Calculated properties

We ran r2SCAN+rVV10 on Cs4Pu3S8Sc [R-3m, #166] and found that its energy above hull is 9 meV/atom, its cohesive energy is 4.65 eV/atom, its density is 5.61 g/cm³ and its formation energy with spin-orbit coupling is -1.950 eV/atom.

When the (130) surface of Zn3V2O8 [Cmce] (ending in O (out of ZnO2) over O (out of VO), Zn, half a plane of O, V (out of VO), O, ZnO (out of ZnO2) and O, from the bulk band edges) is calculated with HSE06, the surface electron affinity is 4.81 eV.

When ordered Ta0.25Nb0.75W [Pmmm, #47] is calculated with r²SCAN, the resistivity times mean free path along worst axis is 8.33 ×10⁻¹⁶ Ω m².

We ran r2SCAN+U and HSE06 on Ni3O9Sr4 [P321, #150] and found that its highest polar longitudinal frequency is 683 cm-1.

When Nb14RhTa [P4/mmm, #123] is calculated with r²SCAN, the shear modulus is 48.7 GPa, the Young's modulus is 134 GPa, the Poisson ratio is 0.38, the density is 9.30 g/cm³, the hydrostatic bulk modulus is 185 GPa and the universal anisotropy index is 0.65.

We ran r2SCAN+U+rVV10 on CrF3·9H2O [R3, #146] and found that its electrons per atom (filled shells, Cr 3d) is 4.0, its band centre from the valence band top (filled shells, Cr 3d) is -1.88 eV, its electrons per atom (filled shells, O 2p) is 5.0, its band centre from the valence band top (filled shells, O 2p) is -4.05 eV, its electrons per atom (filled shells, H 1s) is 0.4 and its band centre from the valence band top (filled shells, H 1s) is -7.04 eV.

When Li2GaBS4 [I-4] is calculated with HSE06+BSE, the refractive index at 589 nm with excitons is 2.450.

When a vacancy on the H sublattice in BiHO6Se2 [Cc, #9] is calculated with r2SCAN+rVV10 with HSE06 band edges (remark: further charges may be stable), the unpaired electrons (charge +1) is 0.00, the unpaired electrons (charge 0) is 1 and the unpaired electrons (charge -1) is 0.00.

When monostrontium ruthenate (SrRuO3) [Imma, #74] is calculated with PBEsol, the lowest optical phonon at the zone centre (negative if imaginary) is 85.28 cm⁻¹.

We ran r²SCAN on Ca11Cu4In9 [Cmmm, #65] and found that its states at the Fermi level per eV per atom of its element (Ca 3d) is 0.40, its states at the Fermi level per eV per atom of its element (Cu 3d) is 0.045, its states at the Fermi level per eV per atom of its element (In 5s) is 0.034 and its states at the Fermi level per eV per atom of its element (In 5p) is 0.41.

When Bi2MgO5 [Pbca, #61] is calculated with r²SCAN, the electrons' distance to the next band at their edge is 0.46 eV, the holes' least distance to the next band, among the states near their edge is 0.00 eV, the hole mass in the lightest direction is 5.60 mₑ, the hole mass in the heaviest direction is 10.67 mₑ, the distance from the holes' edge to the other spin's is 0.00 eV and the holes' distance to the next band at their edge is 0.08 eV.

We ran r2SCAN+rVV10 on Ag2AuBaBr8 [P-1, #2] and found that its nearest neighbours (Au–Br) is 2.44 Å, its nearest neighbours (Ag–Br) is 2.60 Å and its nearest neighbours (Ba–Br) is 3.35 Å.

When C3Cs4O11U [C2/c, #15] is calculated with r²SCAN, the energy above hull is 0.0 meV/atom, the cohesive energy is 5.49 eV/atom, the density is 4.51 g/cm³ and the formation energy with spin-orbit coupling is -2.216 eV/atom.

When Al3O6Sc [P21/c, #14] is calculated with r²SCAN, the volume is 10.5 Å³/atom.

We ran r2SCAN with HSE06 band edges on a C dopant on an O site in lithiowodginite (LiO8Ta3) (crystallographic site 8f, atomic coordinates (0.12, 0.2, 0.6)) (remark: further charges may be stable) and found that its zero phonon line (electron capture at charge +3) is 2.55 eV, its relaxation energy (electron capture at charge +3) is 1.07 eV, its mean phonon energy (electron capture at charge +3) is 93 meV, its classical barrier to nonradiative capture (electron capture at charge +3) is 0.51 eV, its emission peak if radiative (electron capture at charge +3) is 1.48 eV and its emission width at 300 K (electron capture at charge +3) is 0.76 eV.

We ran PBEsol on Al2Cu3O6Sc [C2/m, #12] and found that its transverse speed of sound in a polycrystal is 3.683 km/s and its elastic Debye temperature is 556.2 K.

When AmS3V [Pnma, #62] is calculated with r²SCAN, the nearest neighbours (V–S) is 2.31 Å and the nearest neighbours (Am–S) is 2.94 Å.

When hexagonal dipraseodymium trioxide is calculated with r²SCAN, the mean electron effective mass is 0.82 m_e.

We ran BSE on r2SCAN on La4O12Ti3 [R-3, #148] and found that its linear dichroism of the O K edge is 0.50 Mb and its depth of the O K edge's first peak under the conduction band by the Bethe-Salpeter equation is 1.0 eV.

When LaAu4 [I4/mmm] is calculated with PBEsol, the lattice constant a is 6.584 Å, the lattice constant c is 4.833 Å, the density is 14.69 g/cm³, the mean distance to the nearest neighbour is 2.743 Å and the mean distance from Au to its 9 nearest neighbours is 2.964 Å.

When HfRhAu [P4/nmm] is calculated with r²SCAN, the elastic constant (C11) is 206 GPa, the elastic constant (C12) is 182 GPa, the elastic constant (C13) is 136 GPa, the elastic constant (C33) is 260 GPa, the elastic constant (C44) is 55.1 GPa and the elastic constant (C66) is 107 GPa.

When ordered Mg0.8Zn0.2O [I4/mmm, #139] (under 6 GPa) is calculated with PET-OMat-S (machine-learned potential), the volume is 9.4 Å³/atom.

When NaSb2F7·H2O [P21/c] is calculated with r²SCAN, the quadrupole coupling size (O) is 7.41 MHz and the highest NQR line (O) is 1.99 MHz.

When Cl6Cu2K2Sr [C2/m, #12] is calculated with r2SCAN+rVV10, the hole mass (along b) is 2.1 m_e, the hole mass (at 12° from a) is 11 m_e and the hole mass (at 12° from the normal to the ab plane) is 44 m_e.

When a (110) slab of CdLu2S4 thiospinel (terminated by half a plane of Lu over S, from the bulk band edges) is calculated with r²SCAN, the surface ionization energy is 5.52 eV.

When MgP2Sr2 [Cmc21, #36] (temperature: 300 K) is calculated with r2SCAN+rVV10, the frequency below which heat is carried in 100 nm grains (50%) is 61 cm-1 and the frequency below which heat is carried in 100 nm grains (90%) is 200 cm-1.

When a (100) slab of Fe3Ni2 [Pmna, #53] (6.0-Å-thick slab) is calculated with LDA, the density of states within about 0.2 eV of the Fermi level is 1.107 states/eV per atom, the spin polarisation near the Fermi level is -69.80 % and the largest spin moment on one atom is 2.846 μB.

We ran r2SCAN shifted to the HSE06 gap on AgF6Hf [Fm-3m, #225] and found that its direct absorption at 589 nm is 0.00 per μm and its efficiency of an ideal solar cell 0.5 μm thick by direct absorption is 9.5 %.

We ran r2SCAN+rVV10 on LaYTe6 [Amm2] and found that its unscreened plasma energy of free electrons is 5.82 eV, its least unscreened plasma energy over polarisations is 0.61 eV, its lowest plasmon is 15.90 eV, its plasmonic quality −ε1/ε2 at 633 nm is 0.90 and its sunlight absorbed by an opaque piece is 42 %.

When a vacancy on the As sublattice in orthorhombic arsenic anhydride (4a site at (0.12, 0.65, 0.9)) is calculated with HSE06, the transition level above valence band (-3/-4) is 3.61 eV and the transition level below conduction band (-3/-4) is 0.16 eV.

Measurements on SiO2 (P3221) find a formation enthalpy of -910.6 kJ/mol (298.15 K, CODATA key value). We ran r²SCAN on silicon(IV) oxide (SiO2) [I-43m, #217] and found that its formation energy is -3.01 eV/atom.

We ran r2SCAN+rVV10 on TbScSb [P4/nmm] (remark: metallic, and in good metals electrons carry most of the heat) and found that its bulk over shear modulus is 1.62, its longitudinal sound speed is 4.44 km/s, its transverse sound speed is 2.59 km/s, its mean sound speed is 2.87 km/s, its Debye temperature is 290 K and its minimum lattice thermal conductivity is 0.62 W/(m K).